At the DFT (PBEsol) level, Al2BAs3 in P3m1 (+3.6% shear strain between [1-100] and [0001]) (remark: without LO-TO splitting) shows a highest phonon wavenumber at q = 0 (without LO–TO splitting) of 629 cm⁻¹. At the DFT (r2SCAN) level, KLaGeS4 in P21 shows an E_form of -1.52 eV atom⁻¹. At the DFT (r2SCAN) level, tetragonal Li2TaNbO4 in I-4m2 shows a total magnetic moment per atom of 0.00 μ_B/atom. At the DFT (r2SCAN) level, SrPoO3 in Pnma shows a ρ of 7.25 g/cm³, an E_hull (compound itself excluded from the hull) of -4 meV/atom and a cohesive energy of the solid of 4.45 eV atom⁻¹. At the DFT (r2SCAN) level, orthorhombic La3Ag4Sn4 in Immm shows a ρ of 7.87 g/cm³, an E_hull (compound itself excluded from the hull) of -33 meV/atom, a cohesive energy of the solid of 3.95 eV atom⁻¹ and a DOS(EF) of 0.25 per eV per atom. According to r2SCAN, of the electrons alone, at long wavelengths, orthorhombic PbSc2Se4 in Pnma has a Δn of 0.052 and a RI of 3.169. According to strained cells' stresses (r2SCAN), tetragonal KNaNb2N4 in I-4 (temperature: 300, bands: hse06, carriers: holes, doping: 19) has a longitudinal modulus used as AMSET input of 99 GPa. At the DFT (PBE) level, tetragonal ScInAl2N4 in P4mm (in the ScGaAl2N4 lattice) shows a computed Eg (direct) of 0.707 eV. At the DFT (r2SCAN) level, monoclinic strontium aluminum fluoride in P2_1/m shows a volume per atom of 12.4 Å³ per atom. In experiments on SrAlF5 (P21/c), the volume is 12.76 Å³/atom (295 K, diffraction). According to GW (G0W0 from r2SCAN), monoclinic Na5ReO6 in C2/m has a computed VBM–CBM gap of 4.56 eV. According to DFT (PBE), tetragonal TiTaRhAl in P4mm has a volume per atom of 16.1 Å³ per atom. At the hybrid DFT (HSE06) level, ZrTeO4 in P2/c shows a computed direct band gap of 3.83 eV. At the DFT (PBEsol) level, WIr2Ti in P4/mmm (remark: without LO-TO splitting) shows a highest phonon wavenumber at q = 0 (without LO–TO splitting) of 267 cm⁻¹. According to hybrid DFT (HSE06), rhombohedral WTeSe in R3m has a computed VBM–CBM gap of 1.07 eV. According to DFT (r2SCAN), tetragonal LiCu2VS4 in P-42m has a ρ of 3.05 g/cm³ and a cohesive energy of the solid of 4.14 eV atom⁻¹. According to DFT (PBE), NaInO2 in P63/mmc has an electron band mass of 0.22 m0. At the r2SCAN+rVV10 level, tetragonal IrPtBe3 in I4mm shows a transport spin polarisation Pt (negative for minority spin) of 0.0 %, an rms Fermi velocity of 9.57 10⁵ m/s, a lowest plasma frequency ωp along any direction of 3.74 eV, a bulk resistivity times mean free path, ρ0λ of 16.4 10⁻¹⁶ Ω m², a resistivity times electron mean free path along the axis where the product is smallest of 13.1 10⁻¹⁶ Ω m² and a worst-axis ρλ product of 33.6 10⁻¹⁶ Ω m². At the hybrid DFT (HSE06) level, monoclinic thallium molybdate in C2 shows a computed direct band gap of 4.30 eV. According to DFT (PBEsol), rock-salt cesium fluoride in Fm-3m has an isotropic aggregate VP of 2.919 km/s, a vt (polycrystal) of 1.516 km/s and an elastic Debye temperature θD of 169.6 K. As measured, it has a Debye temperature of 245 K (from measurements near half the Debye temperature). At the DFT-LDA level, tetragonal GaBSb2 in P-4m2 shows an E_form of 0.26 eV atom⁻¹. According to VASP (PBEsol), a 4H-SiC sample with 10^18.05 gallium impurity atoms per cubic centimeter, grown at an anion share of 1 and a temperature of 1400 °C (remark: an upper limit) has a log10 of the compensating charge concentration in cm⁻³ of 12. At the Quantum ESPRESSO (PBE, charged gate) level, H|Si3|F at −1% strain with 15×10¹² holes per cm² shows a bandgap Stark shift of -52 meV and a capacitance-equivalent oxide thickness of 1.76 nm. At the DFT (PBE) level, hexagonal ruthenium monoboride in P6_3/mmc shows a total magnetic moment per atom of 0.00 μ_B/atom. According to DFT (r2SCAN), monoclinic Ca2ReTcO6 in P2_1/c has a computed direct band gap of 0.95 eV. According to DFT (r2SCAN), L11 PtCu in R-3m (+4.5% uniaxial strain along [0001]) has an electrical resistivity at 300 K of 3.7 μΩ-cm. According to AM05, tetragonal indium in I4/mmm (+1% [100] uniaxial strain) has a DOS near EF (about ±0.2 eV) of 0.441 states/eV per atom, a Fermi velocity averaged over the Fermi surface of 15.29 10⁵ m/s, a Drude plasma energy ħω_p averaged over directions of 10.83 eV, a directionally averaged resistivity–mean free path product of 6.910 10⁻¹⁶ Ω m² and a uniaxial tensile stress (negative in compression) of -0.161 GPa. In experiments on unstrained In (I4/mmm), the plasma energy is 10.9 eV (unrestricted Drude plus two-Lorentz fit). According to DFT (PBE), cubic CsBaCl3 in P2_13 has a volume per atom of 43.9 Å³ per atom. At the r2SCAN+rVV10 level, monoclinic ZnMnPN3 in Cc shows a total magnetic moment per atom of 0.00 μ_B/atom. At the DFT (r2SCAN) level, rhombohedral strontium subnitride in R-3m shows a ρ of 3.516 g/cm³, a mean nearest-neighbour distance of 2.600 Å, an a-axis lattice constant of 3.835 Å, a c of 21.05 Å and a mean bond length between the Sr site and its 3 nearest neighbours of 2.600 Å. Experimentally, Sr2N (R-3m) has a density of 3.547 g/cm³ (X-ray) and a = 3.857, c = 20.696 Å (anti-CdCl2 type, neutron powder diffraction). At the DFT (r2SCAN) level, monoclinic InGa8Sn in P2/m shows a total magnetic moment per atom of 0.00 μ_B/atom. According to optB86b-vdW, a 2D form of 1T-hafnium disulfide (4-layer stack) has an energy of cleavage of 0.38 J m⁻². At the DFT (r2SCAN) level, layered lithium cobalt oxide (biaxial ε∥ = -3%, (10-10) plane) (remark: doubtful) shows a mh* (harmonic average over directions) of 3.772 m0.